Ca1 Hf1 O12 S3 [R3c]; HSE06; theoretical bandgap energy: 6.69 eV
Ag2 C1 Sc2 [R-3m]; vdW-DF2 (remark: doubtful: it includes the strain energy of another functional's geometry); E_f: -0.40 eV/atom
Ir1 Mn4 Mo1 [F-43m]; r2SCAN; principal component of the electric field gradient at the molybdenum site: -5.69 ×10²¹ V/m²; η of the EFG at Mo: 0.00; Mo NQCC (absolute value): 3.02 MHz; highest NQR transition frequency for Mo: 0.907 MHz; principal component of the electric field gradient at the manganese site: -3.76 ×10²¹ V/m²; η of the EFG at Mn: 0.03
At4 Eu1 O12 Pd1 [C2]; r2SCAN; atomic volume: 14.8 Å³/atom
As2 Cu4 K1 [R-3m]; r²SCAN+rVV10; atomic volume: 17.5 Å³/atom
O6 Sc2 Ti1 Zn1 [R-3]; r²SCAN+D3(BJ)-ATM; hole effective mass (harmonic mean over directions): 1.095 mₑ
Ag2 F9 Rb3 Zn1 [P-3m1]; r²SCAN shifted to the HSE06 gap; refractive index in the long-wavelength limit: 3.83; optical dielectric constant: 14.7; refractive index n (λ = 589 nm): 0.32; long-wavelength birefringence: 0.896; optical anisotropy Δn (589 nm): 0.345; photon energy hν at the 1 per micron onset of direct absorption: 0.50 eV
Li1 Nb3 O8 [P2_1/c]; HSE06; atomic volume: 11.4 Å³/atom; vs experiment: volume 11.40 Å³/atom (diffraction)
Al1 Mg2 S8 Ti3 [R-3m]; r2SCAN; single-crystal elastic constant C11: 125 GPa; single-crystal elastic constant C12: 57.8 GPa; single-crystal elastic constant C13: 52.7 GPa; single-crystal elastic constant C33: 151 GPa; single-crystal elastic constant C44: 22.4 GPa; single-crystal elastic constant C14: 9.6 GPa
Ga2 Mo5 [P2/m], spin-unpolarized; r2SCAN; crystal density: 9.74 g/cm³; atomisation energy per atom: 4.99 eV/atom; density of states at the Fermi level: 0.426 per eV per atom
ML MoS2 covered by a-Si0.7Mg0.3O1.7; r²SCAN with hybrid band edges (remark: a learned potential made the glass; this method failed its lab check); CBO (barrier for electrons): 2.945 eV; VBO (barrier for holes): 3.411 eV
As2 Ca1 Mg2 [P-3m1]; AFQMC on cohesion (with the RPA's size correction); AFQMC cohesive energy: 3.279 eV/atom; fraction of the cohesive energy due to electron correlation: 38 %
Ag1 In5 S8 [P-42m]; r²SCAN+rVV10; bulk modulus B0: 35 GPa
Mn1 Rb2 Se2 [Ibam]; r²SCAN+rVV10; hull distance: 0.0 meV atom⁻¹; atomisation energy per atom: 3.39 eV/atom; crystal density: 3.96 g/cm³
Au3 Ge1 La4 [Pmm2]; r2SCAN; net spin moment: 0.04 μB per atom
O8 Sn1 Sr6 [Fm-3m], substitutional Li on the Sr site (LiSr); HSE06; (−/+) charge transition level above the VBM: 1.05 eV; (−/+) charge transition level below the CBM: 2.92 eV
Ga1 Ge3 Zr2 [Amm2]; r2SCAN; mean interband ε″ (800–2500 nm): 28
Mg1 P1 Rh2 [Cmcm]; r2SCAN; Re(ε) at 633 nm: 3.1; ε2 at 633 nm: 12
MgHgZnS3 [P3m1]; r2SCAN; a-axis length: 3.987 Å; cell length c: 19.74 Å
La1 Li1 S1 Te1 [P3m1]; MACE-MPA-0 (machine-learned potential); lowest q = 0 optical phonon frequency ν_opt (minus sign if imaginary): 75.61 cm^-1
Ga1 La1 Pd2 [R-3m]; r2SCAN; minimum Pd–Ga interatomic distance: 2.62 Å; minimum La–Pd interatomic distance: 3.08 Å
Mo1 P2 [Cmc2_1]; v2-sregTM; electronic density of states near the Fermi level (within about 0.4 eV): 0.182 states/eV per atom
anti-Th3P4-type Nd4Sb3; r²SCAN+rVV10; single-crystal elastic constant C11: 126 GPa; single-crystal elastic constant C12: 36.8 GPa; single-crystal elastic constant C44: 26.8 GPa
Ge1 O5 Sc2 [C2/c], uniaxial strain ε = +1% along [010]; AM05 (remark: doubtful); hole effective mass (harmonic mean over directions): 2.718 mₑ
Hf6 Ru1 Sb2 [P-62m]; r2SCAN; atomic volume: 21.0 Å³/atom
H1 In1 O4 Se1 [P-1], substitutional Zn on the In site (ZnIn), 2i site at (0.31, 0.69, 0.49); r²SCAN with HSE06 band edges (remark: further charges may be stable); 0–0 transition energy for electron capture starting from charge state 0: 3.54 eV; Franck–Condon shift for electron capture at charge 0: 1.27 eV; mean phonon energy of the q → q − 1 electron-capture transition with q = 0: 90 meV; classical activation energy for non-radiative electron capture by a centre of charge 0: 1.01 eV; luminescence band maximum for radiative capture of an electron by the defect with charge 0: 2.26 eV; full width at half maximum of the emission band at 300 K for electron capture at charge 0: 0.82 eV
Sr2TeSe2 [I4/mmm], at 2 GPa; HSE06; (V − V0)/V0: -5.135 %
Br1 Rh1 S1 [C2/m]; HSE06; theoretical bandgap energy: 1.82 eV
Al1 C2 Ge1 Ti4 [P-6m2]; PBEsol; E_f: -0.84 eV/atom
film of Hf2Si(001) on GaP(110); r²SCAN+rVV10 (remark: this method failed a lab check: work of separation); work of separation per unit area: 2.95 J m⁻²
ScCo5 [F-43m]; r2SCAN; Fermi-level density of states: 0.87 per eV per atom
O6 S1 Y2 [C2/c]; r2SCAN; hull distance: 0.0 meV atom⁻¹; atomisation energy per atom: 6.09 eV/atom; crystal density: 4.79 g/cm³